DFT results

CaMgCdBr₆ (space group P312, trigonal) | r²SCAN+rVV10, harmonic | ratio of the lowest phonon gap's upper edge to its lower (1 if there is no gap) by r2SCAN 1.16 | zero-point energy by r2SCAN 23.2 meV per atom | vibrational entropy at 298 K by r2SCAN 375.3 J/(mol K)
RbNaO (space group P4/nmm, tetragonal) | r²SCAN, harmonic | ratio of the lowest phonon gap's upper edge to its lower (1 if there is no gap) by r2SCAN 1 | zero-point energy by r2SCAN 34.1 meV per atom | vibrational entropy at 298 K by r2SCAN 100.2 J/(mol K)
Na₂Ni₃S₄ (space group Fmmm, orthorhombic), element: Na | r²SCAN, harmonic | ratio of the lowest phonon gap's upper edge to its lower (1 if there is no gap) by r2SCAN 1.03 | zero-point energy by r2SCAN 38.3 meV per atom | vibrational entropy at 298 K by r2SCAN 283.5 J/(mol K) | mean frequency of Na's vibrations by r2SCAN 97 cm⁻¹ | mean force constant of Na by r2SCAN 14 N/m
Co₂NiBe₃ (space group Cmcm, orthorhombic), element: Ni | r²SCAN, harmonic | ratio of the lowest phonon gap's upper edge to its lower (1 if there is no gap) by r2SCAN 1.74 | zero-point energy by r2SCAN 68.6 meV per atom | vibrational entropy at 298 K by r2SCAN 100.8 J/(mol K) | mean frequency of Ni's vibrations by r2SCAN 233 cm⁻¹ | mean force constant of Ni by r2SCAN 213 N/m | root-mean-square displacement of Ni along one axis at 0 K by r2SCAN 0.037 Å
Sr₂HgS₃ (space group C2/m, monoclinic), element: Sr | r²SCAN, harmonic | ratio of the lowest phonon gap's upper edge to its lower (1 if there is no gap) by r2SCAN 1.32 | zero-point energy by r2SCAN 28.8 meV per atom | vibrational entropy at 298 K by r2SCAN 228.6 J/(mol K) | harmonic heat capacity at 298 K by r2SCAN 141.0 J/(mol K) | mean frequency of Sr's vibrations by r2SCAN 117 cm⁻¹
LaTc₄Ge₂ (space group Cmmm, orthorhombic), element: Ge | r²SCAN, harmonic | ratio of the lowest phonon gap's upper edge to its lower (1 if there is no gap) by r2SCAN 1 | zero-point energy by r2SCAN 33.5 meV per atom | vibrational entropy at 298 K by r2SCAN 217.0 J/(mol K) | mean frequency of Ge's vibrations by r2SCAN 183 cm⁻¹ | mean force constant of Ge by r2SCAN 153 N/m | root-mean-square displacement of Ge along one axis at 0 K by r2SCAN 0.0373 Å
LuPdSn (space group P-62m, hexagonal), element: Sn | r²SCAN, harmonic | ratio of the lowest phonon gap's upper edge to its lower (1 if there is no gap) by r2SCAN 1.05 | zero-point energy by r2SCAN 20.8 meV per atom | vibrational entropy at 298 K by r2SCAN 127.2 J/(mol K) | mean frequency of Sn's vibrations by r2SCAN 128 cm⁻¹ | mean force constant of Sn by r2SCAN 125 N/m | root-mean-square displacement of Sn along one axis at 0 K by r2SCAN 0.0358 Å
AlB2-type TiB2 (space group P6/mmm) | r²SCAN, harmonic | ratio of the lowest phonon gap's upper edge to its lower (1 if there is no gap) by r2SCAN 1.17 | zero-point energy by r2SCAN 103.4 meV per atom | vibrational entropy at 298 K by r2SCAN 27.6 J/(mol K) [experiment: standard entropy 28.5 J/(mol K) (298.15 K)]
orthorhombic holmium manganite (HoMnO3), element: O | harmonic phonons (r²SCAN, with PBEsol+U's Born charges) | ratio of the lowest phonon gap's upper edge to its lower (1 if there is no gap) by r2SCAN 1 | zero-point energy by r2SCAN 62.3 meV per atom | vibrational entropy at 298 K by r2SCAN 100.0 J/(mol K) | harmonic heat capacity at 298 K by r2SCAN 98.0 J/(mol K) | mean frequency of O's phonons by r2SCAN 419 cm⁻¹ | mean force constant of O by r2SCAN 181 N/m [experiment: HoMnO3 (P63cm): heat capacity 105.7 J/(mol K) (298 K, one fit to own DSC data)]
lithium borocarbide (LiBC) (space group P6₃/mmc, hexagonal) | r²SCAN, harmonic | ratio of the lowest phonon gap's upper edge to its lower (1 if there is no gap) by r2SCAN 1 | zero-point energy by r2SCAN 118.4 meV per atom | vibrational entropy at 298 K by r2SCAN 24.9 J/(mol K)
half-Heusler HfCoSb (space group F-43m), element: Sb | r²SCAN, harmonic | ratio of the lowest phonon gap's upper edge to its lower (1 if there is no gap) by r2SCAN 1.04 | zero-point energy by r2SCAN 32.3 meV per atom | vibrational entropy at 298 K by r2SCAN 95.7 J/(mol K) | harmonic heat capacity at 298 K by r2SCAN 70.2 J/(mol K) | mean frequency of Sb's vibrations by r2SCAN 163 cm⁻¹ | root-mean-square displacement of Sb along one axis at 298 K by r2SCAN 0.06 Å
Na3AgBr4 (space group Pm-3m), element: Ag, at: R | r²SCAN, harmonic | ratio of the lowest phonon gap's upper edge to its lower (1 if there is no gap) by r2SCAN 1.11 | zero-point energy by r2SCAN 19.5 meV per atom | vibrational entropy at 298 K by r2SCAN 362.4 J/(mol K) | harmonic heat capacity at 298 K by r2SCAN 194.4 J/(mol K) | lowest phonon at R (negative if imaginary) by r2SCAN 17 cm⁻¹ | mean frequency of Ag's vibrations by r2SCAN 54 cm⁻¹
PdBi (space group P63/mmc) | r²SCAN, harmonic | ratio of the lowest phonon gap's upper edge to its lower (1 if there is no gap) by r2SCAN 1 | zero-point energy by r2SCAN 17.3 meV per atom | vibrational entropy at 298 K by r2SCAN 94.8 J/(mol K)
cadmium(II) hydroxide (Cd(OH)2) (space group Pmn2₁, orthorhombic) | r²SCAN+D4, harmonic | ratio of the lowest phonon gap's upper edge to its lower (1 if there is no gap) by r2SCAN 1.23 | zero-point energy by r2SCAN 155.1 meV per atom | vibrational entropy at 298 K by r2SCAN 93.0 J/(mol K) | harmonic heat capacity at 298 K by r2SCAN 78.5 J/(mol K) [experiment: Cd(OH)2 (P-3m1): standard entropy 96 J/(mol K) (powder, 298.15 K, National Bureau of Standards Tables value)]
KLuP₂S₆ (space group P312, trigonal) | r²SCAN, harmonic | ratio of the lowest phonon gap's upper edge to its lower (1 if there is no gap) by r2SCAN 1.09 | zero-point energy by r2SCAN 45.4 meV per atom | vibrational entropy at 298 K by r2SCAN 305 J/(mol K)
rhombohedral BaTiO3 (space group R3m) | r²SCAN, harmonic | ratio of the lowest phonon gap's upper edge to its lower (1 if there is no gap) by r2SCAN 1.14 | zero-point energy by r2SCAN 59.6 meV per atom | vibrational entropy at 298 K by r2SCAN 105.5 J/(mol K) [experiment: BaTiO3 (P4mm): standard entropy 107.9 J/(mol K) (298 K)]